formula; space group; system; method; remark; result; measured
Mg4RhPd2Au; R-3m, rhombohedral; -; r2SCAN; -; "ωp 6.41 eV; rms electron group velocity at EF 7.80 ×10⁵ m/s; ρ0λ product 10.0 ×10⁻¹⁶ Ω m²; lowest Drude plasma frequency 6.27 eV; maximum plasma energy ħω_p 6.48 eV; ρλ product along the best axis 9.91 ×10⁻¹⁶ Ω m²"; -
Ta2CrIr; P4/mmm; -; optB88-vdW; -; lowest optical phonon frequency at Γ (imaginary shown as negative) 102.9 cm-1; -
LaYSc2O8; Cm, monoclinic; -; r2SCAN-L; -; "strong optical absorption onset E_onset at 10 μm⁻¹ 4.054 eV; reflectivity at 589 nm 14.57 %; index of refraction at 589 nm 2.235; optical constant k at λ = 589 nm 0.000; index of refraction at 193 nm 2.492; optical constant k at λ = 193 nm 1.221"; -
BaBi2Ga2O7; C2, monoclinic; -; r2SCAN; -; "electric field gradient Vzz at Ba -6.45 ×10²¹ V/m²; EFG asymmetry parameter η at the Ba site 0.08; magnitude of the Ba quadrupole coupling constant 36.8 MHz; Ba NQR frequency ν_NQR (highest line) 18.4 MHz; electric field gradient Vzz at Bi -49.7 ×10²¹ V/m²; EFG asymmetry parameter η at the Bi site 0.15"; -
Fe3Sb(PO4)4; Pm, monoclinic; -; r2SCAN+U; -; "logarithmic volume derivative of the magnetic moment 0.45; bulk modulus under hydrostatic loading 46.1 GPa"; -
CsNaNbF6; P-31c, trigonal; -; r2SCAN; -; "Bader volume averaged over Cs sites 37.9 Å3; Bader volume averaged over Na sites 8.3 Å3; Bader volume averaged over Nb sites 10.7 Å3; Bader volume averaged over F sites 17.8 Å3"; -
PtSiGe; P4/mmm, tetragonal; -; HSE06; -; theoretical E_gap 0.00 eV; -
Y2OS2; P2_1/c, monoclinic; absolute temperature 300 K; r2SCAN; -; "lattice thermal conductivity along the a axis within a single 100 nm grain 2.5 W/mK; intragrain lattice thermal conductivity along b for a grain size of 100 nm 3.2 W/mK; κL ∥ c (within one 100 nm grain) 2.7 W/mK"; -
CuTe(001)/Bi2GeO5(100) interface, coincidence cell 2; -; -; r2SCAN+rVV10; this method failed a lab check: work of separation; work of separation per unit area 0.292 J/m^2; -
In2Ga; C2/m, monoclinic; -; r2SCAN; -; "electric field gradient Vzz at In -2.18 ×10²¹ V/m²; EFG asymmetry parameter η at the In site 0.02; magnitude of the In quadrupole coupling constant 40.6 MHz; In NQR frequency ν_NQR (highest line) 6.77 MHz; electric field gradient Vzz at Ga -2.10 ×10²¹ V/m²; EFG asymmetry parameter η at the Ga site 0.14"; -
CuAu3(111)/WSe2(0001) interface; -; -; r2SCAN+rVV10; this method failed a lab check: work of separation; work of separation per unit area 0.684 J/m^2; -
FePt5Zn4; P4/mmm, tetragonal; -; r2SCAN+rVV10; -; formation energy from the elements -0.56 eV atom⁻¹; -
K3ScNp2O9; P-3m1, trigonal; -; r2SCAN; -; "DOS effective mass md* of the conduction band 7.0 m0; effective density of states for electrons at room temperature 4.6e+20 cm⁻³; energy offset of the next same-spin conduction band 0.00 eV; hole density-of-states effective mass 44 m0; effective valence band density of states (300 K) 7.4e+21 cm⁻³; separation of the two highest valence bands in the VBM spin channel 0.34 eV"; -
D024 TiPd3; P63/mmc; -; LDA; -; formation energy from the elements -0.70 eV atom⁻¹; formation enthalpy -260 kJ/mol, or -0.6737 eV/atom (powder, direct synthesis calorimetry)
Sr2GeCl6; P2_1/c, monoclinic; -; r2SCAN+rVV10 shifted to the HSE06 gap; -; "refractive index in the long-wavelength limit 1.91; clamped-ion dielectric permittivity ε(∞) 3.66; index of refraction at 589 nm 1.96; birefringence Δn at long wavelengths 0.029; birefringence (λ = 589 nm) 0.032; νd 25"; -
CaNp4O12; C2/m, monoclinic; -; r2SCAN; -; atomic volume 16.3 Å^3/atom; -
SrCuGaGe2; I-4m2, tetragonal; -; r2SCAN; -; "electric field gradient Vzz at Ge -9.31 ×10²¹ V/m²; EFG asymmetry parameter η at the Ge site 0.39; magnitude of the Ge quadrupole coupling constant 44.1 MHz; Ge NQR frequency ν_NQR (highest line) 7.26 MHz"; -
Rb7GdFe6O2(PO4)8; P-1, triclinic; -; r2SCAN+U; -; "hull distance 0.0 meV per atom; mass per unit volume 3.77 g/cc"; -
Sn2GeAsP2; Fmm2; -; r2SCAN; -; "elastic constant C44 23.5 GPa; elastic constant C55 20.4 GPa; elastic constant C66 63.4 GPa"; -
SrIn2Se4; I422; -; r2SCAN+rVV10; -; "elastic constant C11 49.7 GPa; elastic constant C12 21.7 GPa; elastic constant C13 17.4 GPa; elastic constant C33 95.7 GPa; elastic constant C44 18.1 GPa; elastic constant C66 17.8 GPa"; -
CdO; P6_3/mmc, hexagonal; -; r2SCAN; -; "hull distance 48 meV per atom; cohesive energy per atom 3.16 eV atom⁻¹; mass per unit volume 6.96 g/cc"; CdO (Fm-3m): cohesive energy 148 kcal/mol, density 8.15 g/cm³ (293 K, crystalline)
ScPdAuZn; F-43m, cubic; -; r2SCAN; -; "reflectance at 450 nm 33 %; reflectance at 550 nm 32 %; reflectance at 633 nm 79 %; reflectance at 650 nm 81 %"; -
Au2PdCuIn2; P-4m2, tetragonal; -; PBEsol; -; theoretical E_gap 0.00 eV; -
Cr3Ga; Fm-3m, cubic; -; r2SCAN; -; "Bader volume averaged over Cr sites 12.8 Å3; Bader volume averaged over Ga sites 15.7 Å3"; -